Simulation summary

According to DFT-PBE, Na in No. 229 (sheared by +3.38% between the [110] and [001] axes) has a density of states N(E) averaged over approximately E_F ± 0.2 eV of 0.458 states/eV per atom, an avg. Fermi velocity v_F of 10.73 10⁵ m/s, a ħω_p (directional average) of 6.051 eV, a direction-averaged resistivity scaling figure of merit (ρ_0λ) of 13.92 10⁻¹⁶ Ω m², a ΔE vs. the undeformed cell of 0.492 meV/atom and a τ of 0.171 GPa. In the lab, unstrained Na (bcc, Im-3m) shows a plasma energy of 5.71 eV (optical).
According to DFT (r2SCAN), Ag1 Hf1 Pd1 in No. 107 has a mass per unit volume of 12.38 g/cm^3, a cohesive energy of 4.92 eV/atom and a DOS at the Fermi level of 0.35 per eV per atom.
According to hybrid DFT (HSE06), In1 Lu3 O6 in No. 14 has a calculated minimum direct band gap of 5.35 eV and a mass per unit volume of 9.43 g/cm^3.
According to DFT (r2SCAN), blue gold (AuIn2) (external pressure of 8 GPa) has a density of states N(E) averaged over approximately E_F ± 0.2 eV of 0.275 states/eV per atom, an avg. Fermi velocity v_F of 13.37 10⁵ m/s, a ħω_p (directional average) of 8.002 eV and a direction-averaged resistivity scaling figure of merit (ρ_0λ) of 11.23 10⁻¹⁶ Ω m².
According to DFT-PBE, A15 V3Sn has a total magnetic moment per atom of 0.0 μB/atom.
According to DFT (r2SCAN), CdZnTe2 in P-4m2 has an average volume per atom of 32 Å³/atom.
At the hybrid DFT (HSE06) level, K1 Sb1 Sn1 in No. 186 shows a calculated band gap of 0.7 eV. Experiment gives K1 Sb1 Sn1 (P63mc) an optical gap of 0.54 eV (from a Tauc plot for an indirect gap, at an unstated temperature, by diffuse reflectance).
According to DFT (r2SCAN), Be1 C1 N2 in No. 119 has a mass per unit volume of 2.15 g/cm^3, an E_hull (compound itself excluded from the hull) of 57 meV/atom and a cohesive energy of 5.79 eV/atom.
According to a calculation of effective masses (r²SCAN on HSE06's structure, without spin-orbit coupling), Al4CO4 in Cmc21 has an energy separation between the VBM and the opposite-spin valence band edge of 0.00 eV.
At the LAK level, Al1 C1 N1 Ti1 in No. 156 shows a calculated lowest direct band-gap energy E_dir of 1.150 eV.
According to PBE+D3(BJ), a two-dimensional crystal of Hf1 Se6 Ta1 Zr1 in No. 8 (1 monolayer) has an energy of cleavage of 0.5 J/m².
At the HSE06@PBE level, As1 Ga6 N5 in No. 157 (under biaxial strain of +2.4% in the (0001) plane) shows a calculated band gap of 1.9 eV.
According to PBEsol, from the optical spectrum, Ge1 Na3 Ni1 Sr1 in No. 129 (wavelength: 633, thickness: 10) has a free-carrier plasma energy of 3.37 eV.
At the r²SCAN+rVV10 level, Br5 Ce1 Li1 in No. 82 shows a mass per unit volume of 4.08 g/cm^3 and a cohesive energy of 3.61 eV/atom.
According to hybrid DFT (HSE06), Br1 P1 Pb1 Sr1 in No. 25 (keeping the BaPbPBr lattice) has a calculated lowest direct band-gap energy E_dir of 1.696 eV.
According to DFT (r2SCAN), Ga4 Ge1 Si1 Te2 in No. 112 has a total magnetic moment per atom of 0.0 μB/atom.